We ran r²SCAN on RbErP2O7 in P21/c and found that its shear modulus of elasticity is 26.4 GPa, its Young's modulus is 64.2 GPa, its Poisson's ratio σ is 0.21, its volumetric mass density is 4.05 g/cm3, its hydrostatic bulk modulus is 35.2 GPa and its elastic anisotropy index Aᵁ is 1.6. When F5LiTh in I41/a, No. 88 is calculated with r²SCAN, the shear modulus of elasticity is 40.0 GPa, the Young's modulus is 103 GPa, the Poisson's ratio σ is 0.29, the volumetric mass density is 5.89 g/cm3, the hydrostatic bulk modulus is 82.6 GPa and the elastic anisotropy index Aᵁ is 0.49. We ran r²SCAN on Pd6SnSr2 in C2/m, No. 12 and found that its shear modulus of elasticity is 32.5 GPa, its Young's modulus is 87.7 GPa, its Poisson's ratio σ is 0.35, its volumetric mass density is 8.54 g/cm3, its hydrostatic bulk modulus is 96.4 GPa and its elastic anisotropy index Aᵁ is 0.34. When AgBaMg in P-62m, No. 189 is calculated with r²SCAN, the shear modulus of elasticity is 7.7 GPa, the Young's modulus is 21.1 GPa, the Poisson's ratio σ is 0.37, the volumetric mass density is 4.78 g/cm3, the hydrostatic bulk modulus is 26.8 GPa and the elastic anisotropy index Aᵁ is 2.9. We ran r²SCAN on La2Mg9Y in R-3m, No. 166 and found that its shear modulus of elasticity is 18.5 GPa, its Young's modulus is 47.9 GPa, its Poisson's ratio σ is 0.29, its volumetric mass density is 3.03 g/cm3, its hydrostatic bulk modulus is 38.9 GPa and its elastic anisotropy index Aᵁ is 0.39. We ran r2SCAN+U on Cr2O8RhW in Cmmm, No. 65 and found that its shear modulus of elasticity is 110 GPa, its Young's modulus is 286 GPa, its Poisson's ratio σ is 0.30, its volumetric mass density is 6.91 g/cm3, its hydrostatic bulk modulus is 234 GPa and its elastic anisotropy index Aᵁ is 1.8. We ran r²SCAN on C3MoV2 in P63/mmc, No. 194 and found that its shear modulus of elasticity is 246 GPa and its Young's modulus is 593 GPa. Measurements on Sb2Te3 (R-3m) find a shear modulus of 18 GPa (polycrystal, 300 K, resonant ultrasound), a Young's modulus of 45 GPa (polycrystal, 300 K, resonant ultrasound), a density of 6.5 g/cm³ (rhombohedral) and a bulk modulus of 36.1 GPa (alpha, rhombohedral, powder, equation of state from earlier experiments). We ran r2SCAN+rVV10 on rhombohedral Sb2Te3 in R-3m and found that its shear modulus of elasticity is 20.2 GPa, its Young's modulus is 49.8 GPa, its Poisson's ratio σ is 0.23, its volumetric mass density is 6.33 g/cm3, its hydrostatic bulk modulus is 28.5 GPa and its elastic anisotropy index Aᵁ is 1.7. When K2H2P2O6·2H2O in P21/c, No. 14 is calculated with r²SCAN, the shear modulus of elasticity is 14.2 GPa, the Young's modulus is 36.8 GPa, the Poisson's ratio σ is 0.29, the volumetric mass density is 2.16 g/cm3, the hydrostatic bulk modulus is 28.7 GPa and the elastic anisotropy index Aᵁ is 0.46. We ran r²SCAN on B4Mn4Pt in Immm, No. 71 and found that its shear modulus of elasticity is 152 GPa and its Young's modulus is 364 GPa. We ran r2SCAN+rVV10 on SrAgSbSe3 in P21/m and found that its shear modulus of elasticity is 20.7 GPa, its Young's modulus is 53.7 GPa, its Poisson's ratio σ is 0.29, its volumetric mass density is 5.86 g/cm3, its hydrostatic bulk modulus is 40.9 GPa and its elastic anisotropy index Aᵁ is 1.4. We ran r2SCAN+rVV10 on GaSb2Y6 in P-62m, No. 189 and found that its shear modulus of elasticity is 35.6 GPa, its Young's modulus is 90.3 GPa, its Poisson's ratio σ is 0.27, its volumetric mass density is 5.65 g/cm3, its hydrostatic bulk modulus is 64.3 GPa and its elastic anisotropy index Aᵁ is 0.26. We ran r²SCAN on Al8LaY3 in P3m1, No. 156 and found that its shear modulus of elasticity is 60.1 GPa, its Young's modulus is 144 GPa, its Poisson's ratio σ is 0.20, its volumetric mass density is 4.13 g/cm3, its hydrostatic bulk modulus is 79.3 GPa and its elastic anisotropy index Aᵁ is 0.09. We ran r²SCAN on PtTa3V8 in R3m, No. 160 and found that its shear modulus of elasticity is 82.7 GPa, its Young's modulus is 219 GPa, its Poisson's ratio σ is 0.33, its volumetric mass density is 10.9 g/cm3, its hydrostatic bulk modulus is 211 GPa and its elastic anisotropy index Aᵁ is 0.01. When Co5Sb5V4 in I-4, No. 82 is calculated with r²SCAN, the shear modulus of elasticity is 74.2 GPa, the Young's modulus is 191 GPa, the Poisson's ratio σ is 0.29, the volumetric mass density is 7.85 g/cm3, the hydrostatic bulk modulus is 152 GPa and the elastic anisotropy index Aᵁ is 0.01. We ran r2SCAN+rVV10 on GeTe4Zn2 in I-42m, No. 121 and found that its shear modulus of elasticity is 20.0 GPa, its Young's modulus is 50.3 GPa, its Poisson's ratio σ is 0.26, its volumetric mass density is 5.60 g/cm3, its hydrostatic bulk modulus is 34.3 GPa and its elastic anisotropy index Aᵁ is 1.1. When ScZr in Pnma is calculated with r²SCAN, the shear modulus of elasticity is 42.8 GPa, the Young's modulus is 108 GPa, the Poisson's ratio σ is 0.26, the volumetric mass density is 4.74 g/cm3, the hydrostatic bulk modulus is 75.6 GPa and the elastic anisotropy index Aᵁ is 0.03. We ran r²SCAN on FeHfSi in P-62m, No. 189 and found that its shear modulus of elasticity is 101 GPa, its Young's modulus is 249 GPa, its Poisson's ratio σ is 0.23, its volumetric mass density is 9.82 g/cm3, its hydrostatic bulk modulus is 156 GPa and its elastic anisotropy index Aᵁ is 0.77. We ran r²SCAN on Co4Ni3B3 in P63mc and found that its shear modulus of elasticity is 89 GPa and its Young's modulus is 236 GPa. Measurements on Ge2Th (orthorhombic) find a density of 8.64 g/cm³. When Ge2Th in Cmmm, No. 65 is calculated with r²SCAN, the shear modulus of elasticity is 54.5 GPa, the Young's modulus is 137 GPa, the Poisson's ratio σ is 0.26, the volumetric mass density is 8.88 g/cm3, the hydrostatic bulk modulus is 94.4 GPa and the elastic anisotropy index Aᵁ is 0.48. When As2Co2Pr in I4/mmm, No. 139 is calculated with r²SCAN, the shear modulus of elasticity is 64 GPa and the Young's modulus is 161 GPa. We ran r²SCAN on AlGa2Hf2 in Fdd2, No. 43 and found that its shear modulus of elasticity is 79 GPa and its Young's modulus is 197 GPa. When AlGaP2 in P-4m2, No. 115 is calculated with r²SCAN, the shear modulus of elasticity is 54 GPa and the Young's modulus is 136 GPa. We ran r2SCAN+rVV10 on C3H2N2O3 in P21/c, No. 14 and found that its shear modulus of elasticity is 9.6 GPa, its Young's modulus is 25.0 GPa, its Poisson's ratio σ is 0.31, its volumetric mass density is 1.81 g/cm3, its hydrostatic bulk modulus is 19.1 GPa and its elastic anisotropy index Aᵁ is 5.5. We ran r2SCAN+rVV10 on Ga3InSe4 in P3m1, No. 156 and found that its shear modulus of elasticity is 18 GPa and its Young's modulus is 46 GPa. When B2CrTi2 in P4/mbm, No. 127 is calculated with r²SCAN, the shear modulus of elasticity is 180 GPa, the Young's modulus is 420 GPa, the Poisson's ratio σ is 0.16, the volumetric mass density is 5.23 g/cm3, the hydrostatic bulk modulus is 208 GPa and the elastic anisotropy index Aᵁ is 0.09. When Sr2PtGa3 in P-6m2 is calculated with r²SCAN, the shear modulus of elasticity is 27 GPa and the Young's modulus is 70 GPa. When Mn2Pd8As in P4/mmm is calculated with r²SCAN, the shear modulus of elasticity is 59.3 GPa, the Young's modulus is 158 GPa, the Poisson's ratio σ is 0.33, the volumetric mass density is 10.2 g/cm3, the hydrostatic bulk modulus is 159 GPa and the elastic anisotropy index Aᵁ is 0.44. When B2CoO6Sn in R-3, No. 148 is calculated with r2SCAN+U, the shear modulus of elasticity is 82.3 GPa, the Young's modulus is 213 GPa, the Poisson's ratio σ is 0.29, the volumetric mass density is 5.08 g/cm3, the hydrostatic bulk modulus is 162 GPa and the elastic anisotropy index Aᵁ is 0.75. When HfTa4Fe5 in P4/mmm is calculated with r²SCAN, the shear modulus of elasticity is 85.5 GPa, the Young's modulus is 224 GPa, the Poisson's ratio σ is 0.31, the volumetric mass density is 13.5 g/cm3, the hydrostatic bulk modulus is 195 GPa and the elastic anisotropy index Aᵁ is 0.09. When Ga3IrRh2Ti3 in P-62m, No. 189 is calculated with r²SCAN, the shear modulus of elasticity is 77.6 GPa, the Young's modulus is 204 GPa, the Poisson's ratio σ is 0.32, the volumetric mass density is 9.30 g/cm3, the hydrostatic bulk modulus is 182 GPa and the elastic anisotropy index Aᵁ is 0.11. When AgBaSbSr in F-43m, No. 216 is calculated with r2SCAN+rVV10, the shear modulus of elasticity is 21.5 GPa, the Young's modulus is 53.6 GPa, the Poisson's ratio σ is 0.25, the volumetric mass density is 5.72 g/cm3, the hydrostatic bulk modulus is 35.4 GPa and the elastic anisotropy index Aᵁ is 0.09.